Crystal & Space group & Case & Theory & Average volume per atom [Å³ per atom] & expt. \\
\hline
CdNiCl$_{4}$ & #12 & - & r2SCAN+U+rVV10 & 22.2 & - \\
Cs$_{3}$Cr$_{2}$O$_{8}$H & #15 & - & r²SCAN & 19.1 & - \\
Ga2TeSe2 & I41md & - & r2SCAN+rVV10 & 28.3 & volume = 28.26 Å³/atom (diffraction) \\
C14 HfFe2 & P63/mmc & - & r²SCAN & 14.4 & - \\
InYS2 & Cmme & - & PBEsol & 21.4 & - \\
LuTaN$_{2}$O & #99 & at 10 GPa & HSE06 & 12.6 & - \\
LaAuO$_{2}$ & #166 & - & r²SCAN & 19.4 & - \\
YScC & #10 & - & AM05 & 19.9 & - \\
Al5P2AsN2 & I-4m2 & - & r²SCAN & 16.1 & - \\
TmCuIn & #189 & - & r²SCAN & 20.1 & - \\
CsRbAg$_{2}$Cd$_{2}$Se$_{4}$ & #115 & 2 + 2 superlattice & MACE-MPA-0+D3(BJ) (machine-learned potential) & 27.8 & - \\
AgCuPO4 & Pbca & - & r2SCAN+U & 12.1 & volume = 12.03 Å³/atom (diffraction) \\